{"formula": "Au2Ca2Pb", "sg": "P4/mbm", "xc": "DFT (r2SCAN)", "width of the energy range where the principal components of Re ε differ in sign [eV]": 0.00, "mean imaginary dielectric constant ε₂ due to interband transitions at wavelengths of 800 to 2500 nm": 25}
{"formula": "GaRuZn2", "sg": "P21/m", "xc": "DFT (r2SCAN)", "mean imaginary dielectric constant ε₂ due to interband transitions at wavelengths of 800 to 2500 nm": 18}
{"formula": "FeMn3", "sg": "Immm", "xc": "DFT (r2SCAN)", "Vzz(Fe) [×10²¹ V/m²]": -1.99, "EFG asymmetry parameter η at the Fe site": 0.38}
{"formula": "NaO13P2V3", "sg": "Pna21", "xc": "r2SCAN+U", "volume per atom [Å^3/atom]": 13.3}
{"formula": "amorphous P2O5/SiGe", "xc": "r2SCAN with hybrid band edges", "remark": "a learned potential made the glass; this method failed its lab check", "conduction band discontinuity (P2O5 relative to SiGe) [eV]": 3.925, "valence band discontinuity (hole barrier) [eV]": 4.102}
{"formula": "Bi2O6U", "sg": "P-3m1", "case": "+1% biaxial strain in the (0001) plane", "xc": "DFT (r2SCAN)", "static dielectric constant": 47.3}
{"formula": "Cu2HgSnTe4", "sg": "I-42m", "case": "Co incorporated on the Sn sublattice (Co_Sn), in the growth that favours it most", "xc": "r2SCAN+rVV10 with HSE06 band edges", "midgap formation energy [eV]": 1.03}
{"formula": "BrI2NaSr", "sg": "P21/m", "xc": "r2SCAN+rVV10", "volume per atom [Å^3/atom]": 38.9}
{"formula": "C14 Laves phase Fe2Ti", "xc": "r2SCAN+SOC", "magnetocrystalline anisotropy constant [MJ/m³]": -0.22, "E_MAE [meV per magnetic atom]": -0.027, "spin contribution to the magnetization [T]": 1.00}
{"formula": "AuRuSc2(100) surface", "sg": "P4/mmm", "case": "terminated by half a plane of RuAu, with 2 Sc beneath", "xc": "DFT (r2SCAN)", "surface formation energy [J/m2]": 1.81}
{"formula": "HfO4Zr", "sg": "Pc", "case": "pair made of W incorporated on the Hf sublattice and La incorporated on the Hf sublattice (W_Hf–La_Hf), an ordered alloy", "xc": "hybrid DFT (HSE06)", "remark": "shallow levels aren't counted", "highest stable charge state [e]": 2}
{"formula": "B20-type GeMn", "case": "spins up-up-down-down", "xc": "DFT (r2SCAN)", "average DOS within approximately ±0.2 eV of the Fermi level [states/eV per atom]": 0.481, "maximum site-projected spin moment [Bohr magnetons]": 2.994, "experimental value": "GeMn (P213): ordered moment 1.81 μB (for Mn, in a model of a helix of constant moment, at 1.8 K, by neutron diffraction, on a powder)"}